Simulation summary

- BaNd2Ti3O10 (P21/m): PBE0 (remark: it relaxed far from the starting structure) unit-cell edge length a 7.671 Å, length of lattice vector b 7.594 Å, unit-cell parameter c 14.484 Å, β angle 97.62 degrees
- monoclinic PNO2F6 (C2/m): HSE06+D3 unit-cell edge length a 8.730 Å, length of lattice vector b 5.681 Å, unit-cell parameter c 4.904 Å, calculated density 2.608 g/cm^3, avg. NN distance r_NN 1.465 Å, conventional unit cell angle β 91.09 degrees
- orthorhombic tantalum niobium phosphide TaNb5P6 (Amm2), -2% biaxial strain in the (100) plane: r²SCAN unit-cell edge length a 6.738 Å, length of lattice vector b 3.262 Å, unit-cell parameter c 16.97 Å, calculated density 7.404 g/cm^3, avg. NN distance r_NN 2.526 Å, d_min(Nb–first shell) 2.527 Å
- tetragonal cesium cadmium chloride Cs3CdCl5 (I4/mcm): r²SCAN unit-cell edge length a 9.211 Å, unit-cell parameter c 15.35 Å
- rhombohedral YLaSbTe (R3m), Bi_Sb center, 1 in 7: r²SCAN unit-cell edge length a 4.497 Å, unit-cell parameter c 22.12 Å, mean dopant–neighbour distance over the 6 closest atoms 3.185 Å, lattice volume change on a per-atom basis 0.363 %
- YIr2Si2 (Cmme), Hf substituting for Y, 1 in 6: r²SCAN unit-cell edge length a 5.793 Å, length of lattice vector b 5.796 Å, unit-cell parameter c 9.791 Å, mean dopant–neighbour distance over the 16 closest atoms 3.137 Å, lattice volume change on a per-atom basis -1.048 %
- Sr2LiCuP2 (Pmm2): r²SCAN unit-cell edge length a 4.168 Å, length of lattice vector b 4.284 Å, unit-cell parameter c 14.49 Å, calculated density 3.948 g/cm^3, avg. NN distance r_NN 2.655 Å
- zinc-blende AlN: optB86b-vdW unit-cell edge length a 4.390 Å; vs measured: a = 4.38 Å (zincblende, metastable polytype)
- L21 AlNi2V, Sn_Al center, 1 in 8: r²SCAN unit-cell edge length a 5.780 Å, mean dopant–neighbour distance over the 8 closest atoms 2.625 Å, lattice volume change on a per-atom basis 1.651 %
- K3CdB5O10 (P21/c): LAK unit-cell edge length a 7.527 Å, length of lattice vector b 18.764 Å, unit-cell parameter c 8.402 Å, β angle 120.58 degrees
- orthorhombic intermetallic YZnGa (Imm2): r²SCAN unit-cell edge length a 4.346 Å, length of lattice vector b 7.342 Å, unit-cell parameter c 7.535 Å, calculated density 6.188 g/cm^3, avg. NN distance r_NN 2.705 Å
- CrVO4-type VInO4: SCAN unit-cell edge length a 5.734 Å, length of lattice vector b 8.494 Å, unit-cell parameter c 6.628 Å; vs measured: a = 5.765, b = 8.542, c = 6.592 Å (on the paper's own axes)
- Si2GeSn (P2/m), +0.5% biaxial strain in the (010) plane: r²SCAN unit-cell edge length a 7.104 Å, length of lattice vector b 4.062 Å, unit-cell parameter c 7.145 Å, calculated density 4.229 g/cm^3, avg. NN distance r_NN 2.465 Å, d_min(Ge–first shell) 2.427 Å
- orthorhombic tantalum platinum silicide TaPtSi (Pnma): r²SCAN unit-cell edge length a 6.442 Å, length of lattice vector b 3.804 Å, unit-cell parameter c 7.399 Å, calculated density 14.80 g/cm^3, avg. NN distance r_NN 2.472 Å, d_min(Pt–any atom) 2.382 Å; vs measured: a = 6.399, b = 3.815, c = 7.367 Å (powder XRD, on the paper's own axes)
- tetragonal intermetallic Y2Zn2Pb (P4/mbm): r²SCAN unit-cell edge length a 7.191 Å, unit-cell parameter c 4.485 Å, calculated density 7.385 g/cm^3, avg. NN distance r_NN 2.788 Å, average distance d_avg from Pb to the 4 nearest atoms 2.862 Å
- tetragonal magnesium zirconium nitride MgZrN2 (I4_1/amd): r²SCAN unit-cell edge length a 4.458 Å, unit-cell parameter c 9.208 Å, calculated density 5.211 g/cm^3, avg. NN distance r_NN 2.217 Å
- orthorhombic AlGaAsSb (Pmm2), -1% biaxial strain in the (001) plane: r²SCAN unit-cell edge length a 4.143 Å, length of lattice vector b 4.148 Å, unit-cell parameter c 5.969 Å, calculated density 4.750 g/cm^3, avg. NN distance r_NN 2.520 Å, d_min(Ga–first shell) 2.498 Å
- orthorhombic Cs2GeP2 (Ibam): r²SCAN unit-cell edge length a 7.537 Å, length of lattice vector b 14.37 Å, unit-cell parameter c 6.402 Å
- VTi2SiC4 (P3m1), -0.5% uniaxial strain along [11-20]: r²SCAN unit-cell edge length a 3.212 Å, unit-cell parameter c 10.70 Å, calculated density 3.882 g/cm^3, avg. NN distance r_NN 1.946 Å, d_min(Si–first shell) 1.878 Å, longest Si bond length in the first coordination shell 1.946 Å
- Sc2Te3 (P-1), Bi substituting for Te (site 1 of 6), 1 in 24: r²SCAN unit-cell edge length a 7.166 Å, length of lattice vector b 7.175 Å, unit-cell parameter c 13.83 Å, mean dopant–neighbour distance over the 4 closest atoms 2.963 Å, lattice volume change on a per-atom basis -0.249 %
- Sc2HfIr3 (P2/m): r²SCAN unit-cell edge length a 4.436 Å, length of lattice vector b 3.442 Å, unit-cell parameter c 6.999 Å, calculated density 13.84 g/cm^3, avg. NN distance r_NN 2.793 Å, average distance d_avg from Hf to the 14 nearest atoms 2.989 Å
- Ga4Al4As6BiSb (Pm): r²SCAN unit-cell edge length a 7.130 Å, length of lattice vector b 4.116 Å, unit-cell parameter c 13.68 Å, calculated density 4.903 g/cm^3, avg. NN distance r_NN 2.483 Å, conventional unit cell angle β 100.0 degrees
- orthorhombic palladium silicide Pd4Si (Cmmm): r²SCAN unit-cell edge length a 3.983 Å, length of lattice vector b 9.826 Å, unit-cell parameter c 3.872 Å, calculated density 9.944 g/cm^3, avg. NN distance r_NN 2.418 Å; vs measured: Pd4Si (amorphous): density = 10.25 g/cm³
- Ta2Mn3Al (P4/mmm), -2.4% biaxial strain in the (110) plane: GGA-PBEsol unit-cell edge length a 3.028 Å, unit-cell parameter c 8.564 Å, calculated density 11.72 g/cm^3, avg. NN distance r_NN 2.521 Å, d_min(Ta–first shell) 2.535 Å, longest Ta bond length in the first coordination shell 3.028 Å
- orthorhombic KAsTi2O6 (Amm2), at 6 GPa: r²SCAN unit-cell edge length a 7.596 Å, length of lattice vector b 5.415 Å, unit-cell parameter c 5.653 Å, calculated density 4.367 g/cm^3, avg. NN distance r_NN 1.914 Å, mean distance d_avg of the 6 nearest atoms from the Ti site 1.966 Å
- cubic copper gallium aluminum oxide CuGa4AlO8 (F-43m): r²SCAN unit-cell edge length a 8.272 Å
- HfTi3S8 (R-3m): r²SCAN+D3(BJ) unit-cell edge length a 6.929 Å, unit-cell parameter c 17.69 Å, calculated density 3.918 g/cm^3, avg. NN distance r_NN 2.435 Å
- trigonal Rb3ClBr2 (P-3m1): HSE unit-cell edge length a 4.854 Å, unit-cell parameter c 11.91 Å, calculated density 3.086 g/cm^3, avg. NN distance r_NN 3.418 Å
- hexagonal chromium gallium carbide Cr2GaC (P6_3/mmc): r²SCAN0 unit-cell edge length a 2.986 Å, unit-cell parameter c 13.023 Å; vs measured: a = 2.88, c = 12.61 Å (MAX phase)
- hexagonal nickel germanide Ni2Ge (P6_3/mmc), -1% biaxial strain in the (0001) plane: r²SCAN unit-cell edge length a 3.940 Å, unit-cell parameter c 5.069 Å, calculated density 9.261 g/cm^3, avg. NN distance r_NN 2.361 Å, d_min(Ge–first shell) 2.275 Å, longest Ge bond length in the first coordination shell 2.604 Å; vs measured: unstrained Ni2Ge (B8_1, P63/mmc): a = 3.934, c = 5.056 Å
- tetragonal sodium nickel oxide Na3NiO2 (P4_2/mnm), spins ferromagnetic: GGA-PBEsol unit-cell edge length a 5.492 Å, unit-cell parameter c 6.080 Å, calculated density 2.891 g/cm^3, avg. NN distance r_NN 2.052 Å
- In2GaAsSb2 (P-4m2), at 2 GPa: r²SCAN unit-cell edge length a 4.377 Å, unit-cell parameter c 18.59 Å, calculated density 5.759 g/cm^3, avg. NN distance r_NN 2.649 Å, d_min(Ga–first shell) 2.637 Å, longest Ga bond length in the first coordination shell 2.644 Å